HSE06 predicts that Fr2SeBr4 [I4/mmm] has a calculated band gap of 2.92 eV. r²SCAN predicts that barium iridate [P63/mmc] has a calculated band gap of 0.00 eV. In experiments on BaIrO3 (9R, C2/m), the optical gap is 0.15 eV (single crystal, approximate, gap opening below the 180 K magnetic transition). HSE06 predicts that Ca2CoGe4Ir3 [P-4m2] has a calculated band gap of 0.00 eV. r2SCAN+rVV10 predicts that C19H13BF2N2O2 [Cc] has a calculated band gap of 1.82 eV. HSE06 gives Cd3Mg3SSe5 [Cm] a calculated band gap of 2.70 eV. r2SCAN0 predicts that CdI2-type silicon disulfide (+1% uniaxial strain along [11-20], other dimensions held) has a calculated band gap of 3.12 eV. HSE06 predicts that double perovskite strontium yttrium tantalate (at 8 GPa) has a calculated band gap of 5.56 eV. In experiments on Sr2YTaO6 (P21/c) at ambient pressure, the optical gap is 4.7 eV (at room temperature, from the onset of optical absorption). GLLB-SC predicts that CdF6Si [R-3] (-2% biaxial strain in the (10-10) plane) has a calculated band gap of 9.16 eV. r2SCAN+rVV10 predicts that CaFe2S4 [P-3m1] has a calculated band gap of 0.79 eV. r²SCAN gives GeO6PbSe [P312] a calculated band gap of 2.19 eV. rev-vdW-DF2 predicts that S3SnZr [Pnma] has a calculated band gap of 0.90 eV. In the lab, it shows a band gap of 1.21 eV (powder, optical measurement). HSE03 predicts that SnHfSiGeO7 [P1] has a calculated band gap of 3.90 eV. LDA predicts that BaLaNO [R3m] (+1.5% biaxial strain in the (10-10) plane) has a calculated band gap of 1.00 eV. HSEsol gives AgBiCu [I4/mmm] (+2.4% uniaxial strain along [100]) a calculated band gap of 0.00 eV. r²SCAN predicts that C6Ta5Zr [P-3m1] has a calculated band gap of 0.00 eV. HSE06 gives thallium(I) orthovanadate [Imm2] a calculated band gap of 3.36 eV. HSEsol gives Bi2OSr4 [I4/mmm] (on the lattice of Ca4Bi2O) a calculated band gap of 1.00 eV. HSE06 gives Ba3O12Ta4 [P-6m2] a calculated band gap of 1.28 eV. GW (G0W0 from r2SCAN) gives Ag2ZnGeTe2Se2 [P1] (start: r²SCAN) a calculated band gap of 1.08 eV. HSE06 gives S2SnSr [Cm] (on the lattice of SrSnSe2) a calculated band gap of 1.38 eV. HSE06 gives LaSb3Y2 [Immm] a calculated band gap of 0.00 eV. DD-RSH-CAM predicts that niobium oxyphosphate [P4/nmm] has a calculated band gap of 6.77 eV. B3LYP+SOC gives BS3Sc [C2/m] a calculated band gap of 2.46 eV. DD-RSH-CAM with spin-orbit coupling predicts that ZnSiAsP [I212121] has a calculated band gap of 1.79 eV.